PCl4Br (Cm, no. 8)
functional: HSE06+D3
volume: 29.9 Å³ per atom

MoSTe (F-43m)
functional: PET-OMAD-S (machine-learned potential)
volume: 21.8 Å³ per atom

titanium monosulfide (P-6m2, no. 187)
functional: DFT-PBE
volume: 14.9 Å³ per atom
expt.: TiS (R-3m): volume = 14.86 Å³/atom (diffraction)

GeSi3 (P3m1, no. 156), (0001) biaxial strain, ε = +1.6%
functional: PET-OMat-S (machine-learned potential)
volume: 21.7 Å³ per atom

3C-silicon carbide, uniaxially strained by -1% along [001]
functional: Tersoff (force field)
volume: 10.3 Å³ per atom
expt.: unstrained SiC (F-43m): volume = 10.35 Å³/atom (diffraction)

ZnCoS2 (P3m1)
functional: r2SCAN+rVV10
volume: 18.7 Å³ per atom

Y2Pt3Cu14 (R32)
functional: DFT-r2SCAN
volume: 14.0 Å³ per atom

MgCd2 (P-62m), no spin
functional: DFT-r2SCAN
volume: 21.2 Å³ per atom

antifluorite Rb2Te (Fm-3m)
functional: PBE+D3(BJ)
volume: 50.2 Å³ per atom

Ba9Hf7O25H4 (P1, no. 1)
functional: DFT-HSE06
volume: 14.1 Å³ per atom

Hf2InSbTe2 (P-4m2, no. 115)
functional: r2SCAN+rVV10
volume: 23.8 Å³ per atom

kotulskite (palladium monotelluride)
functional: DFT-PBEsol
volume: 21.0 Å³ per atom
expt.: volume = 21.17 Å³/atom (diffraction)

Ti5Hf3N8 (P2/m, no. 10), (001) biaxial strain, ε = +1%
functional: PET-OMat-S (machine-learned potential)
volume: 10.6 Å³ per atom

sodium peroxide (P-62m, no. 189)
functional: DFT-HSE06
volume: 12.3 Å³ per atom
expt.: volume = 12.48 Å³/atom (diffraction)

wurtzite aluminum nitride, (0001) biaxial strain, ε = +2%
functional: MEAM (force field)
volume: 10.6 Å³ per atom
expt.: unstrained AlN (P63mc): volume = 10.43 Å³/atom (diffraction)

Zn2STe (P3m1, no. 156), at 1 GPa
functional: PET-OMat-S+D3(BJ) (machine-learned potential)
volume: 23.3 Å³ per atom